| Compound | Symmetry | Case | measured | Functional | Remark | Result |
|---|---|---|---|---|---|---|
| orthorhombic bismuth sulphide | - | - | volume 24.91 Å³/atom (diffraction) | r2SCAN+rVV10 | - | mean atomic volume 25.1 Å^3/atom |
| CaLaNi<sub>8</sub>B<sub>2</sub> | No. 191 | - | - | DFT (r2SCAN) | - | worst-axis resistivity scaling figure of merit ρ<sub>0</sub> × λ 41.6 ×10⁻¹⁶ Ω m² |
| 2H-moly disulfide | - | Nb<sub>Mo</sub>–Vac<sub>Mo</sub> complex | - | hybrid DFT (HSE06) | Nb_Mo–v_Mo(-3) may not be converged | total magnetic moment in charge state -3 0 Bohr magnetons |
| Cu<sub>2</sub>CdSnTe<sub>3</sub>Se | No. 8 | - | - | r2SCAN+rVV10 | - | calculated minimum direct band gap 0.14 eV; calculated band gap including spin-orbit coupling 0.00 eV |
| Nb<sub>2</sub>CoZn<sub>3</sub> | No. 194 | - | - | DFT (r2SCAN) | - | heat of formation -0.15 eV/atom |
| HfV<sub>2</sub> | No. 139 | - | - | DFT (r2SCAN) | - | EFG tensor eigenvalue V<sub>zz</sub> for Hf 7.23 ×10²¹ V/m²; EFG asymmetry parameter η at the Hf site 0.51; unsigned quadrupole coupling constant (QCC) of Hf 589 MHz; highest nuclear quadrupole resonance frequency of hafnium 123 MHz; EFG tensor eigenvalue V<sub>zz</sub> for V 1.02 ×10²¹ V/m²; EFG asymmetry parameter η at the V site 0.28 |
| Pd(111) on Al-ended LiAlO2(101) (γ-LiAlO2 structure) | - | - | - | r2SCAN+rVV10 | this method failed a lab check: a work of adhesion's change between two substrates | work of separation 1.38 J m⁻²; adhesion work (no more than twice the surface energy of the metal) 1.38 J m⁻²; contact angle 106 ° |
| Ti<sub>4</sub>N<sub>5</sub> | No. 87 | - | - | DFT (r2SCAN) | - | average net Bader charge per Ti atom 2.01 e; average net Bader charge per N atom -1.61 e |
| CaRhIrAl<sub>2</sub> | No. 129 | 193Ir Mössbauer spectroscopy | - | DFT (r2SCAN) | - | Ir Mössbauer isomer shift with respect to iridium metal 1.81 mm/s |
| Y<sub>8</sub>As<sub>3</sub>PSe<sub>4</sub> | No. 166 | - | - | DFT (r2SCAN) | - | optical reflectivity R at 450 nm 25 %; optical reflectivity R at 550 nm 19 %; optical reflectivity R at 633 nm 8 %; optical reflectivity R at 650 nm 7 % |
| LaRh<sub>4</sub>Ir<sub>2</sub> | No. 139 | - | - | DFT (r2SCAN) | - | C<sub>11</sub> 293 GPa; C<sub>12</sub> 214 GPa; C<sub>13</sub> 150 GPa; C<sub>33</sub> 389 GPa; C<sub>44</sub> 81.7 GPa; C<sub>66</sub> 99.2 GPa |
| C<sub>11</sub>H<sub>22</sub>INO<sub>2</sub> | No. 4 | - | - | r2SCAN+rVV10 | - | heat of formation -0.26 eV/atom |
| La4Zn3In | R-3m | - | - | DFT (r2SCAN) | - | lightness (L*) 83; color coordinate a* -4; CIE 1976 b* coordinate 1; C* value in CIELAB color space 4 |
| IrRh<sub>3</sub> | No. 221 | - | - | PET-OMat-S (machine-learned potential) | - | heat of formation -0.01 eV/atom |
| NaBeScTe3 | Cmcm | - | - | r2SCAN shifted to the HSE06 gap with spin–orbit coupling | - | refractive index n<sub>a</sub> at 589 nm 3.36; refractive index n<sub>b</sub> at 589 nm 2.94; refractive index at 589 nm for light polarized along c 3.57 |
| Hf<sub>4</sub>IrAu | No. 123 | +2% [001] uniaxial strain | - | DFT (r2SCAN) | - | frequency of the lowest Γ-point optical mode (negative values denote imaginary frequencies) 63.06 cm^-1 |
| Ti<sub>2</sub>TaB | No. 63 | - | - | DFT (r2SCAN) | - | unscreened plasma energy of the conduction electrons 3.17 eV; unscreened plasma energy (minimum over polarisation directions) 2.16 eV; position of the lowest plasmon resonance 20.12 eV; solar absorptance α<sub>s</sub> (opaque) 43 %; visible light transmittance of a 10 nm film 20 %; hyperbolic bandwidth 0.00 eV |
| ordered BeTe<sub>0.5</sub>Se<sub>0.5</sub> | No. 33 | - | - | r2SCAN+rVV10 | - | heat of formation -0.67 eV/atom |
| cubic TiRu(100)/tetragonal Mo<sub>2</sub>N(001) interface | - | - | - | r2SCAN+rVV10 | - | work of separation 5.54 J m⁻²; shortest nearest-neighbor distance across the interface 2.04 Å; contact potential difference Φ(TiRu) − Φ(Mo<sub>2</sub>N) 0.427 eV |
| ML BiOCl on a PdTe<sub>2</sub> electrode | - | - | - | r2SCAN+rVV10 with HSE06 band edges | this method failed a lab check: a barrier's change between two contacts, against spectra | p-type Schottky barrier height 3.424 eV |
| crystalline Hf<sub>3</sub>MoN<sub>4</sub>/a-ZrO<sub>2</sub>, interfacial oxygen 7 nm⁻² | - | - | - | DFT (r2SCAN) | a learned potential made the glass | Φ<sub>m</sub>,vac (separated metal slab) 5.479 eV |
| ordered AgInSe<sub>0.5</sub>S<sub>1.5</sub> | No. 5 | - | - | r2SCAN+rVV10 with HSE06 band edges | - | p-type doping limit above the VBM 0.17 eV; depth of the n-type pinning level below E<sub>C</sub> -0.11 eV |
| Gd6NiTe2 | P-62m | - | - | r2SCAN+rVV10 | - | net spin moment μ<sub>S</sub> from a spin-orbit calculation 47.29 μB per formula unit |
| La<sub>3</sub>Pt<sub>6</sub>Zn<sub>2</sub> | No. 229 | - | - | DFT (r2SCAN) | - | DOS at the Fermi level 0.49 per eV per atom |